formula	space group	case	method	remark	result	observed
orthorhombic SnSiO$_4$	Cmmm	+2% (010) biaxial strain	PBEsol on HSE06 bands+SOC	-	directionally averaged electron mobility at 300 K 378.3 cm²/(V s); mean electron mobility in the plane of strain at 300 K 399.9 cm²/(V s); electron mobility μ$_e$ normal to the strain plane at 300 K 335.3 cm²/(V s)	-
tetragonal LiBiF$_4$	I4$_1$/a	-	GW (G₀W₀@r2SCAN)	-	theoretical E$_g$^dir 8.17 eV; Z$_{VBM}$ 0.81; quasiparticle renormalization factor Z at the CBM 0.85; theoretical band gap including spin-orbit coupling 7.07 eV; theoretical minimum vertical band gap in the presence of SOC 7.29 eV	-
monoclinic Na$_2$ScPuS$_4$	P2/m	-	r2SCAN	-	energy above the hull (EAH) 22 meV/atom; E$_{coh}$ 4.61 eV atom⁻¹; D$_{calc}$ 4.37 g/cm^3; formation energy with SOC -1.948 eV atom⁻¹	-
beta-NaFeO2-type lithium thiogallate	-	-	HSE06+D3	-	theoretical band gap E$_g$ 4.4 eV	band gap 4.15 eV
Pt$_2$Ge/ZnO (10-10) contact	-	-	r2SCAN with HSE06 band edges	this method failed its lab check	n-type barrier height 0.16 eV; p-type barrier height 2.34 eV	-
cubic Ba$_4$MnSn$_3$O$_{12}$	Im-3m	(110) face, terminated by half a plane of O, with Ba$_2$MnSnO$_2$ beneath, from the bulk band edges	HSE06	-	conduction band minimum below the vacuum level 4.3 eV	-
La2PdGe3	Imm2	-	r2SCAN	-	shear modulus 38.8 GPa; Young's modulus 101 GPa; Poisson's ratio 0.30; D$_{calc}$ 7.18 g/cm^3; hydrostatic bulk modulus 82.3 GPa	-
rock-salt titanium carbide	-	+1.5% axial strain along [110] at fixed cross-section	LDA	-	lowest Γ-point phonon frequency excluding acoustic modes (imaginary reported as negative) 523.9 cm^-1	-
orthorhombic YPt$_2$Ge	Pnma	-	MACE-MPA-0 (machine-learned potential)	without LO-TO splitting	highest optical phonon frequency at Γ 228 cm^-1	-
hexagonal Zr$_3$Pb	P6$_3$/mmc	-	PET-OMat-S (machine-learned potential)	-	formation energy -0.2 eV atom⁻¹	-
ZnNiTi(PO4)3	R3c	-	r2SCAN+U	-	N_3d(E$_F$) of Zn in states/(eV·Zn atom) 0.007; N_3d(E$_F$) of Ni in states/(eV·Ni atom) 0.34; N_3d(E$_F$) of Ti in states/(eV·Ti atom) 0.004; N_3p(E$_F$) of P in states/(eV·P atom) 0.004; N_2p(E$_F$) of O in states/(eV·O atom) 0.094	-
KLaO2	P63/mmc	-	HSE06	-	c$_{33}$ 103.7 GPa; c$_{44}$ 16.17 GPa; Voigt-Reuss-Hill Poisson ratio ν$_{VRH}$ 0.295; aggregate compressional wave velocity V$_P$ 4.944 km s⁻¹; shear sound speed (polycrystalline) 2.666 km s⁻¹; Debye characteristic temperature from elastic data 334.0 K	-
trigonal WMo$_3$Te$_2$Se$_2$S$_4$	P3m1	for T = 300 K	r2SCAN+rVV10	metallic, and in good metals electrons carry most of the heat; the lattice part leaves out scattering by electrons, so may be too high	κ$_L$ ∥ a (within one 100 nm grain) 25 W m⁻¹ K⁻¹; intragrain lattice thermal conductivity along b for a grain size of 100 nm 25 W m⁻¹ K⁻¹; lattice thermal conductivity κ$_L$ of an individual 100 nm crystallite along the c axis 0.28 W m⁻¹ K⁻¹	-
hexagonal Li$_3$AuHg$_2$In$_3$	P-62m	-	r2SCAN	-	formation energy -0.4 eV atom⁻¹	-
monoclinic niobium dioxide	C2	-	r2SCAN	-	Nb-projected ⟨ω$_{ph}$⟩ 242 cm^-1; O-projected ⟨ω$_{ph}$⟩ 418 cm^-1	-
monoclinic C$_5$H$_{10}$F$_2$N$_2$	C2/c	-	r2SCAN+rVV10	-	effective mass m$_n$* for electrons 9° away from [10−1] 0.99 mₑ; effective mass m$_n$* for electrons 8° away from [101] 3.7 mₑ; electron mass parallel to the b-axis 5.9 mₑ	-
Li4MgTe3	R-3m	(10-14) surface	r2SCAN+rVV10	-	surface ionization potential (IP) 4.8 eV	-
tetragonal Pr$_2$PdGa$_{12}$	P4/nbm	-	r2SCAN	-	praseodymium 5d occupation number per atom 2.2; occupied Pr 5d band centre relative to E$_F$ -2.68 eV; palladium 4d occupation number per atom 9.2; occupied Pd 4d band centre relative to E$_F$ -4.30 eV; gallium 4s occupation number per atom 1.0; occupied Ga 4s band centre relative to E$_F$ -6.64 eV	-
zinc-blende ZnO	-	Tm$_{Zn}$ defect	HSE06	further charges may be stable; 4f levels left out	(0/+) thermodynamic transition level above the valence band edge 2.37 eV; (0/+) thermodynamic transition level below the conduction band edge 0.03 eV	-
M-fergusonite thulium niobate	-	for T = 600 K	r2SCAN	-	a-axis phonon thermal conductivity κ$_{ph}$ 3.0 W m⁻¹ K⁻¹; κ$_L$,b 2.4 W m⁻¹ K⁻¹; c-axis lattice thermal conductivity 3.0 W m⁻¹ K⁻¹	-
AgGaSe$_2$ (103)/CuGaTe$_2$ (103)	-	-	r2SCAN+rVV10	-	W$_{sep}$ 1.30 J m⁻²; shortest interatomic distance across the interface 2.43 Å; interface dipole Δ 0.65 eV	-
monoclinic Y$_2$PtGe	P2$_1$/m	-	r2SCAN	-	g(E$_F$) 0.18 per eV per atom	-
rhombohedral LaCuF$_6$	R-3	-	r2SCAN	-	fluorine 2p occupation number per atom 5.5; occupied F 2p band center relative to the valence band maximum -1.68 eV	-
monoclinic Li$_2$In$_2$GeSe$_6$	Cc	-	RPBE	-	formation energy -0.7 eV atom⁻¹	-
Ba4Ti3O10	I4/mmm	-	r2SCAN	-	relative change in cell parameter a (%) for a relative volume change of 1% 0.29; Δc/c (%) per 1% ΔV/V 0.41	-
tolbachite (copper(II) chloride)	C2/m	-	MS2	-	cell parameter a 7.043 Å; lattice constant b 3.296 Å; c-axis length 7.043 Å; β angle 119.36 deg	a = 6.897, b = 3.296, c = 6.816 Å (monoclinic layered, 293 K, x-ray powder diffraction, on the paper's own axes)
tetragonal ZnGaAlS$_4$	I-4	-	r2SCAN	-	lowest Γ-point phonon frequency excluding acoustic modes (imaginary reported as negative) 110.9 cm^-1; direction-averaged lattice contribution to the thermal conductivity at 300 K 13.44 W m⁻¹ K⁻¹; basal-plane (⊥ c) lattice thermal conductivity at T = 300 K 12.13 W m⁻¹ K⁻¹; κ$_L$ along the c axis at 300 K 16.04 W m⁻¹ K⁻¹; average lattice thermal conductivity of the isotopically pure crystal at 300 K 13.82 W m⁻¹ K⁻¹	-
monoclinic Ho$_5$S$_7$	C2/m	-	r2SCAN	-	bulk elastic modulus 86 GPa	-
monoclinic FePdAs	P2$_1$/m	-	r2SCAN+SOC	-	m$_{orb}$(Pd) for M ∥ b 0.003 Bohr magnetons	-
(H3O)LiSO4	Pna21	N on O's site, site 4a at 0.01 0.3 0.47	HSE06	-	(0/+) thermodynamic transition level above the valence band edge 2.10 eV; (0/+) thermodynamic transition level below the conduction band edge 5.59 eV; (−/0) thermodynamic transition level above the valence band edge 2.13 eV; (−/0) thermodynamic transition level below the conduction band edge 5.56 eV	-
NbRu2Zn	Fm-3m	-	r2SCAN	-	real part of the relative permittivity at 633 nm 20; imaginary part of the dielectric function at 633 nm 26	-
orthorhombic Mn(N$_2$H$_4$)(SO$_4$)	Pccn	-	r2SCAN	-	Mn-projected ⟨ω$_{ph}$⟩ 174 cm^-1; N-projected ⟨ω$_{ph}$⟩ 624 cm^-1; H-projected ⟨ω$_{ph}$⟩ 1807 cm^-1; S-projected ⟨ω$_{ph}$⟩ 678 cm^-1; O-projected ⟨ω$_{ph}$⟩ 490 cm^-1	-